First-principles data

Q: What does DFT-PBEsol give for alpha-Ti in P63/mmc?
A: The lowest zone-center optical phonon frequency (negative if imaginary) is 126.7 cm⁻¹, the average linear thermal expansion coefficient at 300 K is 7.442 ppm/K, the average Grüneisen parameter at 300 K is 1.104, the constant-pressure heat capacity (Cp) at 300 K is 24.31 J/(mol K) and the entropy (298.15 K) is 31.73 J/(mol K).
Experiment gives it a linear thermal expansion coefficient of 8.9 10⁻⁶/K (273 to 373 K), a Grüneisen parameter of 1.09, a heat capacity of 25 J/(mol K) (298.15 K, evaluated compilation) and a standard entropy of 30.63 J/(mol K) (298.15 K).

Task: estimate the PBEsol, quasi-harmonic to first order, at constant pressure result for HfOTi₂ in Cmmm.
Answer: isobaric heat capacity Cp at 300 K (PBEsol) 87.6 J/(mol K)

Q: What does PET-OMAD, quasi-harmonic to first order, at constant pressure (on a structure that the potential relaxed and DFT didn't) give for Ti2WRe in Fm-3m?
A: The constant-pressure heat capacity at 300 K from a machine-learning potential is 94.0 J/(mol K).

Q: What does DFT-PBEsol give for antifluorite Li₂S in Fm-3m (at a pressure of 20 GPa)?
A: The lowest zone-center optical phonon frequency (negative if imaginary) is 518.1 cm⁻¹, the average linear thermal expansion coefficient at 300 K is 6.815 ppm/K, the average Grüneisen parameter at 300 K is 0.882, the constant-pressure heat capacity (Cp) at 300 K is 53.28 J/(mol K) and the entropy (298.15 K) is 42.48 J/(mol K).
Measurements on Li2S (Fm-3m) at ambient pressure find a standard entropy of 61 J/(mol K) (298 K).

Task: estimate the PET-OMAD-S (machine-learned potential) result for AlB2-type B₂Sc.
Answer: average linear thermal expansion coefficient at 300 K 5.473 ppm/K, average Grüneisen parameter at 300 K 1.044, constant-pressure heat capacity (Cp) at 300 K 49.32 J/(mol K) and entropy (298.15 K) 34.32 J/(mol K)
Experiment gives B2Sc (P6/mmm) a linear thermal expansion coefficient of 7.1 10⁻⁶/K (293 to 873 K, average over directions).

Q: What does DFT-PBEsol give for ZB AsIn?
A: The average linear thermal expansion coefficient at 300 K is 5.031 ppm/K, the average Grüneisen parameter at 300 K is 0.602, the constant-pressure heat capacity (Cp) at 300 K is 47.70 J/(mol K) and the entropy (298.15 K) is 78.30 J/(mol K).
In experiments on AsIn (F-43m), the linear thermal expansion coefficient is 5.19 10⁻⁶/K (zincblende), the Grüneisen parameter is 0.57 (high-temperature value, thermal expansion), the heat capacity is 47.78 J/(mol K) (cubic) and the standard entropy is 75.7 J/(mol K) (single crystal, 298 K).

Task: estimate the DFT-PBEsol result for cubic AlN in F-43m.
Answer: average linear thermal expansion coefficient at 300 K 3.092 ppm/K, average Grüneisen parameter at 300 K 0.776, constant-pressure heat capacity (Cp) at 300 K 30.58 J/(mol K) and entropy (298.15 K) 20.60 J/(mol K)
In the lab, AlN (P63mc) shows a heat capacity of 29.84 J/(mol K) (300 K, handbook value) and a standard entropy of 5 cal/(mol K) (298 K). In the lab, AlN (hexagonal, P63mc) shows a linear thermal expansion coefficient of 4.2 10⁻⁶/K.

Q: What does r2SCAN, harmonic give for CaCl₂ in C2/m?
A: The ratio of the frequencies just above and just below the lowest phonon gap in r2SCAN (1 for a gapless spectrum) is 1, the r2SCAN ZPE is 28.2 meV/atom, the r2SCAN phonon entropy Sph(298 K) is 115.2 J/(mol K) and the harmonic heat capacity CV at 298 K (r2SCAN) is 70.8 J/(mol K).
In the lab, CaCl2 (Pnnm) shows a standard entropy of 108.4 J/(mol K) (298.15 K, evaluated compilation) and a heat capacity of 72.59 J/(mol K).

Task: estimate the DFT-PBEsol result for BaCuFS in P4/nmm.
Answer: lowest zone-center optical phonon frequency (negative if imaginary) 54.51 cm⁻¹, average linear thermal expansion coefficient at 300 K 21.51 ppm/K, average Grüneisen parameter at 300 K 2.077, constant-pressure heat capacity (Cp) at 300 K 97.52 J/(mol K) and entropy (298.15 K) 140.76 J/(mol K)

Task: estimate the PET-OMat, harmonic, on a structure that the potential relaxed and DFT didn't result for Ti2Ta3Si3 in P63/mcm.
Answer: ω_upper/ω_lower of the lowest phonon gap (MLIP, 1 if none) 1.25, zero-point vibrational energy (ZPVE) from a machine-learning interatomic potential 44.8 meV/atom and vibrational entropy at 298 K by a learned potential 216.0 J/(mol K)

Q: What does r2SCAN+rVV10, quasi-harmonic to first order, at constant pressure give for Na2CdSnS4 in I-42m?
A: The Cp(300 K) from r2SCAN is 195.2 J/(mol K).

Task: estimate the PBEsol, harmonic result for CsAc2CuSeS3 in Cmcm (element: Cu).
Answer: ratio of upper to lower edge frequency of the lowest phonon band gap (PBEsol, 1 if no gap) 1.04, PBEsol zero-point energy 25.1 meV/atom, vibrational entropy at 298 K (PBEsol) 328.8 J/(mol K), average Cu vibrational frequency (PBEsol) 93 cm⁻¹, PBEsol ⟨F⟩ of Cu 42 N/m and one-dimensional root mean square displacement of copper atoms at 0 K (PBEsol) 0.0606 Å

Q: What does DFT-PBE give for rock-salt BrRb?
A: The average linear thermal expansion coefficient at 300 K is 43.84 ppm/K, the average Grüneisen parameter at 300 K is 1.646, the constant-pressure heat capacity (Cp) at 300 K is 52.68 J/(mol K) and the entropy (298.15 K) is 111.50 J/(mol K).
In experiments on BrRb (Fm-3m), the linear thermal expansion coefficient is 38.3 10⁻⁶/K (298 K), the Grüneisen parameter is 1.45 (rock-salt, single crystal, 270 K, from measured expansion, with interpolated compressibility), the heat capacity is 52.8 J/(mol K) (298.15 K, evaluated compilation) and the standard entropy is 108.3 J/(mol K) (298.2 K, heat capacity integration).

Q: What does r2SCAN, harmonic give for GaInSrTe₄ in I222 (element: Sr)?
A: The r2SCAN ZPE is 19.4 meV/atom, the r2SCAN phonon entropy Sph(298 K) is 324.8 J/(mol K), the harmonic heat capacity CV at 298 K (r2SCAN) is 170.1 J/(mol K) and the Sr phonon band center from r2SCAN is 76 cm⁻¹.

Q: What does DFT-PBEsol give for C₃Ge₅ in P-43m?
A: The average linear thermal expansion coefficient at 300 K is 5.045 ppm/K, the average Grüneisen parameter at 300 K is 0.911, the constant-pressure heat capacity (Cp) at 300 K is 154.40 J/(mol K) and the entropy (298.15 K) is 156.88 J/(mol K).

Task: estimate the DFT-PBEsol result for delta-CW.
Answer: lowest zone-center optical phonon frequency (negative if imaginary) 589.5 cm⁻¹, average linear thermal expansion coefficient at 300 K 3.424 ppm/K, CTE perpendicular to c at 300 K 3.586 ppm/K, CTE ∥ c at 300 K 3.101 ppm/K, average Grüneisen parameter at 300 K 1.488 and constant-pressure heat capacity (Cp) at 300 K 35.18 J/(mol K)
Experimentally, it has a linear thermal expansion coefficient of 5.2 10⁻⁶/K (hexagonal, 293 to 2073 K), a linear thermal expansion coefficient of 4.9 10⁻⁶/K (hexagonal, single crystal, in the basal plane, 293 to 1073 K), a linear thermal expansion coefficient of 4.2 10⁻⁶/K (along c) and a heat capacity of 35.1 J/(mol K) (α, 298.15 K).

Task: estimate the PBEsol, quasi-harmonic to first order, at constant pressure, with the electrons' part, if any result for Zr5HgBi3 in P63/mcm.
Answer: isobaric heat capacity Cp at 300 K (PBEsol) 224.1 J/(mol K)

Task: estimate the PET-OMAD-S (machine-learned potential) result for B₆Sr in Pm-3m.
Answer: lowest zone-center optical phonon frequency (negative if imaginary) 209.1 cm⁻¹, average linear thermal expansion coefficient at 300 K 5.518 ppm/K, average Grüneisen parameter at 300 K 0.995, constant-pressure heat capacity (Cp) at 300 K 97.37 J/(mol K) and entropy (298.15 K) 78.26 J/(mol K)
In the lab, it shows a linear thermal expansion coefficient of 6.7 10⁻⁶/K (CaB6 type, mean value).

Task: estimate the a learned potential, harmonic, at constant volume, on a structure that the potential relaxed and DFT didn't result for Ir₂KTe₂ in I4/mmm (element: Te).
Answer: harmonic heat capacity at 298 K by a learned potential 120.5 J/(mol K)

Q: What does DFT-PBEsol give for Bi₂CaMg₂ in P-3m1 (at a pressure of 4 GPa)?
A: The entropy (298.15 K) is 188.15 J/(mol K).

Q: What does r2SCAN, harmonic give for AlGeO₆Sb in P312?
A: The ratio of the frequencies just above and just below the lowest phonon gap in r2SCAN (1 for a gapless spectrum) is 1.01, the r2SCAN ZPE is 85.1 meV/atom and the r2SCAN phonon entropy Sph(298 K) is 115.2 J/(mol K).

Task: estimate the r2SCAN, harmonic, at constant volume result for Li₂Tl in Cmcm.
Answer: harmonic heat capacity CV at 298 K (r2SCAN) 68.1 J/(mol K)

Q: What does PET-OMAD-S (machine-learned potential) give for AlB2-type HfB2 in P6/mmm?
A: The average linear thermal expansion coefficient at 300 K is 4.858 ppm/K, the average Grüneisen parameter at 300 K is 1.146, the constant-pressure heat capacity (Cp) at 300 K is 50.61 J/(mol K) and the entropy (298.15 K) is 45.93 J/(mol K).
Experiment gives it a linear thermal expansion coefficient of 5.3 10⁻⁶/K (ceramic, mean up to the given temperature), a heat capacity of 11.89 cal/(mol K) (293 K) and a standard entropy of 10.2 cal/(mol K) (298 K).

Task: estimate the DFT-PBEsol result for O3-NaO₂Ti.
Answer: entropy (298.15 K) 79.32 J/(mol K)